Calculated properties

SnAlRu<sub>3</sub>Y in P-6m2 by PBEsol+DMFT -> electronic specific heat coefficient 22.398 mJ/(mol K²)
Li3LaBi2 in P-3m1 by r2SCAN -> vibrational contribution to the entropy at 50 K 34.8 J/(mol K), vibrational contribution to the entropy at 100 K 85.8 J/(mol K), vibrational contribution to the entropy at 200 K 162.6 J/(mol K), vibrational contribution to the entropy at 298 K 216.0 J/(mol K), vibrational contribution to the entropy at 600 K 316.2 J/(mol K), vibrational contribution to the entropy at 1000 K 391.2 J/(mol K)
Ir3InB in Pm-3m by r2SCAN -> energy above hull (E<sub>hull</sub>) 106 meV atom⁻¹, energy of cohesion 6.12 eV atom⁻¹, Fermi-level density of states 0.44 per eV per atom, unenhanced Sommerfeld coefficient γ 5.15 mJ/(mol K²), ρ 16.44 g/cm³, DFT+SOC formation energy -0.089 eV atom⁻¹
Cu<sub>2</sub>LuO<sub>4</sub> in I4<sub>1</sub>/a, uniaxially strained by +1% along [001] by PBEsol+DMFT -> electronic specific heat coefficient 21.161 mJ/(mol K²)
AlRu<sub>2</sub>Y<sub>2</sub> in Cmce by r2SCAN -> energy above hull (E<sub>hull</sub>) 18 meV atom⁻¹, energy of cohesion 5.37 eV atom⁻¹, Fermi-level density of states 0.64 per eV per atom, unenhanced Sommerfeld coefficient γ 7.55 mJ/(mol K²), ρ 6.76 g/cm³
Ba2HfO4 in I4/mmm by r2SCAN -> vibrational contribution to the entropy at 50 K 20.3 J/(mol K), vibrational contribution to the entropy at 100 K 64.4 J/(mol K), vibrational contribution to the entropy at 200 K 140.7 J/(mol K), vibrational contribution to the entropy at 298 K 196.7 J/(mol K), vibrational contribution to the entropy at 600 K 308.7 J/(mol K), vibrational contribution to the entropy at 1000 K 395.5 J/(mol K)
Rh<sub>4</sub>Zr<sub>3</sub>Si<sub>4</sub> in Immm by r2SCAN -> energy above hull (E<sub>hull</sub>) 14 meV atom⁻¹, energy of cohesion 6.32 eV atom⁻¹, Fermi-level density of states 0.51 per eV per atom, unenhanced Sommerfeld coefficient γ 13.2 mJ/(mol K²), ρ 7.71 g/cm³
RuNiZrSc in F-43m by r2SCAN -> energy above hull (E<sub>hull</sub>) 52 meV atom⁻¹, energy of cohesion 5.71 eV atom⁻¹, Fermi-level density of states 0.62 per eV per atom, unenhanced Sommerfeld coefficient γ 5.80 mJ/(mol K²), ρ 7.46 g/cm³
a-Hf<sub>24.8</sub>Y<sub>8</sub>Mg<sub>7.2</sub>O<sub>42</sub>N<sub>18</sub> by r²SCAN+rVV10 (remark: a learned potential made the glass) -> vibrational entropy S<sub>vib</sub> at 300 K 2.45 k_B per atom, phonon zero-point energy 66.1 meV atom⁻¹
Al<sub>4</sub>In<sub>2</sub>La<sub>3</sub> in C2/m by r2SCAN -> energy above hull (E<sub>hull</sub>) 20 meV atom⁻¹, energy of cohesion 4.00 eV atom⁻¹, Fermi-level density of states 0.50 per eV per atom, unenhanced Sommerfeld coefficient γ 10.53 mJ/(mol K²), ρ 5.16 g/cm³
V<sub>2</sub>PdTe<sub>6</sub> in C2/m, atomically thin sheet, 1L by PBEsol+DMFT -> electronic specific heat coefficient 76.788 mJ/(mol K²)
BiPdTi<sub>2</sub> in P-3m1 by r²SCAN+rVV10 -> energy above hull (E<sub>hull</sub>) 69 meV atom⁻¹, energy of cohesion 4.55 eV atom⁻¹, Fermi-level density of states 0.62 per eV per atom, unenhanced Sommerfeld coefficient γ 5.84 mJ/(mol K²), ρ 8.17 g/cm³, DFT+SOC formation energy -0.326 eV atom⁻¹
IrRu<sub>2</sub>O<sub>6</sub> in P-3m1, ε<sub>biax</sub> = -1.6% in the (0001) plane by PBEsol+DMFT -> electronic specific heat coefficient 10.620 mJ/(mol K²)
Sr<sub>2</sub>LiGe<sub>3</sub> in Fddd by r2SCAN -> energy above hull (E<sub>hull</sub>) 0.0 meV atom⁻¹, energy of cohesion 3.45 eV atom⁻¹, Fermi-level density of states 0.16 per eV per atom, unenhanced Sommerfeld coefficient γ 2.22 mJ/(mol K²), ρ 4.44 g/cm³
SrPu3V4O16 in P-4m2 by r²SCAN+U -> energy above hull (E<sub>hull</sub>) 0.0 meV atom⁻¹, Fermi-level density of states 0.47 per eV per atom, unenhanced Sommerfeld coefficient γ 26.4 mJ/(mol K²), ρ 6.17 g/cm³, DOS at the Fermi level (SOC included) 0.50 per eV per atom
Nb<sub>2</sub>TaN<sub>3</sub> in R32 by PET-OMAD-S (machine-learned potential) -> lowest zone-center optical phonon frequency (negative if imaginary) 227.0 cm^-1, linear CTE α<sub>avg</sub> (300 K) 5.408 ppm/K, linear thermal expansion coefficient perpendicular to the c axis at 300 K 5.806 ppm/K, CTE ∥ c at 300 K 4.612 ppm/K, macroscopic Grüneisen parameter at 300 K 1.661, constant-pressure heat capacity (Cp) at 300 K 114.18 J/(mol K)
BaCr2S3 in Cmcm by r2SCAN -> energy above hull (E<sub>hull</sub>) 153 meV atom⁻¹, energy of cohesion 4.25 eV atom⁻¹, Fermi-level density of states 0.21 per eV per atom, unenhanced Sommerfeld coefficient γ 3.00 mJ/(mol K²), ρ 4.12 g/cm³
tungsten-silicon metallic glass (76 at.% W and 24 at.% Si) by r2SCAN (remark: a learned potential made the glass) -> vibrational entropy S<sub>vib</sub> at 300 K 4.03 k_B per atom, phonon zero-point energy 34.4 meV atom⁻¹
HfIr3 in Pm-3m by r2SCAN -> linear CTE α<sub>avg</sub> (300 K) 6.602 ppm/K, macroscopic Grüneisen parameter at 300 K 2.271, constant-pressure heat capacity (Cp) at 300 K 99.16 J/(mol K), third-law entropy at 298.15 K 145.28 J/(mol K)
C8H22Al2F2N2O8P2 in P-1 by r²SCAN+rVV10 -> constant-volume heat capacity (Cv, 50 K) 97 J/(mol K), constant-volume heat capacity (Cv, 100 K) 202 J/(mol K), constant-volume heat capacity (Cv, 200 K) 340 J/(mol K), constant-volume heat capacity (Cv, 298 K) 451 J/(mol K), constant-volume heat capacity (Cv, 600 K) 708 J/(mol K), constant-volume heat capacity (Cv, 1000 K) 888 J/(mol K)
B2 NiAl in Pm-3m by r²SCAN, quasi-harmonic to first order, at constant pressure, with the electrons' part, if any -> r2SCAN isobaric heat capacity at 300 K 45.8 J/(mol K) [measured: heat capacity 45.9 J/(mol K) (300 K)]
Al<sub>3</sub>ZnHf<sub>2</sub> in P6<sub>3</sub>/mmc by r2SCAN -> energy above hull (E<sub>hull</sub>) 20 meV atom⁻¹, energy of cohesion 4.64 eV atom⁻¹, Fermi-level density of states 0.45 per eV per atom, unenhanced Sommerfeld coefficient γ 6.36 mJ/(mol K²), ρ 8.29 g/cm³, DFT+SOC formation energy -0.481 eV atom⁻¹
CuCr2Te4 in Fd-3m by r²SCAN+rVV10 -> energy above hull (E<sub>hull</sub>) 0.0 meV atom⁻¹, energy of cohesion 3.48 eV atom⁻¹, Fermi-level density of states 0.33 per eV per atom, unenhanced Sommerfeld coefficient γ 5.46 mJ/(mol K²), ρ 6.51 g/cm³, DFT+SOC formation energy -0.390 eV atom⁻¹ [measured: density 6.67 g/cm³ (spinel)]
Sr<sub>2</sub>CN<sub>2</sub>Cl<sub>2</sub> in C2/m by r2SCAN -> constant-volume heat capacity (Cv, 50 K) 40.6 J/(mol K), constant-volume heat capacity (Cv, 100 K) 89.6 J/(mol K), constant-volume heat capacity (Cv, 200 K) 126.7 J/(mol K), constant-volume heat capacity (Cv, 298 K) 140.7 J/(mol K), constant-volume heat capacity (Cv, 600 K) 158.2 J/(mol K), constant-volume heat capacity (Cv, 1000 K) 166.6 J/(mol K)
γ-AlTi in P4/mmm by PBEsol+DMFT -> electronic specific heat coefficient 5.842 mJ/(mol K²)
amorphous P-doped SiO<sub>2</sub> (20 cation % P) by r²SCAN+rVV10 (remark: a learned potential made the glass) -> vibrational entropy S<sub>vib</sub> at 300 K 1.71 k_B per atom, phonon zero-point energy 106 meV atom⁻¹
SnIn<sub>3</sub>Pd<sub>12</sub> in P4/mmm by r2SCAN -> energy above hull (E<sub>hull</sub>) 24 meV atom⁻¹, energy of cohesion 4.21 eV atom⁻¹, Fermi-level density of states 0.68 per eV per atom, unenhanced Sommerfeld coefficient γ 25.8 mJ/(mol K²), ρ 11.29 g/cm³, DFT+SOC formation energy -0.475 eV atom⁻¹
Ba2Mg2As2O in P63/mmc by r²SCAN+rVV10 -> vibrational contribution to the entropy at 50 K 28.0 J/(mol K), vibrational contribution to the entropy at 100 K 81.9 J/(mol K), vibrational contribution to the entropy at 200 K 168.7 J/(mol K), vibrational contribution to the entropy at 298 K 230.3 J/(mol K), vibrational contribution to the entropy at 600 K 345.8 J/(mol K), vibrational contribution to the entropy at 1000 K 434.0 J/(mol K)
BeNaSb in P6<sub>3</sub>/mmc by r2SCAN -> vibrational contribution to the entropy at 50 K 12.3 J/(mol K), vibrational contribution to the entropy at 100 K 35.7 J/(mol K), vibrational contribution to the entropy at 200 K 71.1 J/(mol K), vibrational contribution to the entropy at 298 K 96.3 J/(mol K), vibrational contribution to the entropy at 600 K 144.9 J/(mol K), vibrational contribution to the entropy at 1000 K 182.1 J/(mol K)
ZnPdYSi<sub>2</sub> in I-4m2 by r2SCAN -> energy above hull (E<sub>hull</sub>) 0.0 meV atom⁻¹, energy of cohesion 4.58 eV atom⁻¹, Fermi-level density of states 0.19 per eV per atom, unenhanced Sommerfeld coefficient γ 2.25 mJ/(mol K²), ρ 6.26 g/cm³
Rh<sub>8</sub>Co in I4/mmm by r2SCAN -> energy above hull (E<sub>hull</sub>) 36 meV atom⁻¹, energy of cohesion 5.33 eV atom⁻¹, Fermi-level density of states 1.31 per eV per atom, unenhanced Sommerfeld coefficient γ 27.72 mJ/(mol K²), ρ 12.07 g/cm³
Al<sub>2</sub>Pd<sub>2</sub>Co in Cmmm by r2SCAN -> energy above hull (E<sub>hull</sub>) 115 meV atom⁻¹, energy of cohesion 4.65 eV atom⁻¹, Fermi-level density of states 0.26 per eV per atom, unenhanced Sommerfeld coefficient γ 3.05 mJ/(mol K²), ρ 7.96 g/cm³